When ordered Hf0.75Zr0.25S2 in R-3m is calculated with r2SCAN+rVV10, the phonon entropy at 50 K is 10.8 J/(mol K), the phonon entropy at 100 K is 28.8 J/(mol K), the phonon entropy at 200 K is 63.0 J/(mol K), the phonon entropy at 298 K is 88.5 J/(mol K), the phonon entropy at 600 K is 138.0 J/(mol K) and the phonon entropy at 1000 K is 175.8 J/(mol K).
When Y8RuZn2 in C2/m is calculated with DFT-r2SCAN, the E above hull is 38 meV per atom, the energy of cohesion is 4.05 eV per atom, the DOS at E_F is 0.53 per eV per atom, the γ_bare is 13.6 mJ/(mol K²) and the theoretical density is 5.36 g cm⁻³.
When BaMg11Ag in C2/m is calculated with DFT-r2SCAN, the E above hull is 17 meV per atom, the energy of cohesion is 1.90 eV per atom, the DOS at E_F is 0.45 per eV per atom, the γ_bare is 13.9 mJ/(mol K²) and the theoretical density is 2.67 g cm⁻³.
When Ir2Cu3Zn3 in Pmmm is calculated with DFT-r2SCAN, the E above hull is 11 meV per atom, the energy of cohesion is 3.96 eV per atom, the DOS at E_F is 0.25 per eV per atom, the γ_bare is 4.80 mJ/(mol K²), the theoretical density is 12.44 g cm⁻³ and the formation enthalpy with spin-orbit coupling is -0.156 eV per atom.
In experiments on SrPtAs (P63/mmc), the Sommerfeld coefficient is 7.32 mJ/(mol K²). When SrPtAs in P-6m2 is calculated with DFT-r2SCAN, the E above hull is 7 meV per atom, the energy of cohesion is 4.61 eV per atom, the DOS at E_F is 0.48 per eV per atom, the γ_bare is 3.39 mJ/(mol K²), the theoretical density is 8.37 g cm⁻³ and the formation enthalpy with spin-orbit coupling is -1.130 eV per atom.
When Cu2InTe2S in Cc is calculated with r2SCAN+rVV10, the E above hull is 34 meV per atom, the energy of cohesion is 3.48 eV per atom, the DOS at E_F is 0.49 per eV per atom, the γ_bare is 6.96 mJ/(mol K²), the theoretical density is 5.92 g cm⁻³ and the formation enthalpy with spin-orbit coupling is -0.308 eV per atom.
We ran DFT-r2SCAN on PtSn alloyed with Co at 5 of 10 Pt positions and Al at 4 of 10 Sn positions (remark: it fails the test of stability) and found that its volume change on formation from the elements is -4.64 %, its enthalpy of formation is -0.3591 eV/atom and its reaction energy for formation from competing phases is 0.2082 eV/atom.
We ran r2SCAN, harmonic, at constant volume on Ca3Ga3Al in Imm2 and found that its lattice specific heat at 298 K in the harmonic approximation (r2SCAN) is 165.9 J/(mol K).
We ran DFT-r2SCAN on ordered Hf0.5Zr0.5Pd2In in P-6m2 and found that its E above hull is 65 meV per atom, its energy of cohesion is 4.83 eV per atom, its DOS at E_F is 0.58 per eV per atom, its γ_bare is 5.44 mJ/(mol K²), its theoretical density is 10.41 g cm⁻³ and its formation enthalpy with spin-orbit coupling is -0.678 eV per atom.
We ran DFT-r2SCAN on Sm2Co3Ga9 in Cmcm and found that its E above hull is 8 meV per atom, its DOS at E_F is 0.38 per eV per atom, its γ_bare is 12.6 mJ/(mol K²) and its theoretical density is 8.33 g cm⁻³.
When Tl3Mn2Se4 in C2/c is calculated with r2SCAN+rVV10, the E above hull is 41 meV per atom, the energy of cohesion is 3.36 eV per atom, the DOS at E_F is 0.24 per eV per atom, the γ_bare is 5.13 mJ/(mol K²), the theoretical density is 6.87 g cm⁻³ and the formation enthalpy with spin-orbit coupling is -0.565 eV per atom.
When PbCdO3 in R-3 is calculated with a learned potential, harmonic, at constant volume, without any electrons' part, on a structure that the potential relaxed and DFT didn't, the harmonic heat capacity at 298 K by a learned potential is 102.0 J/(mol K).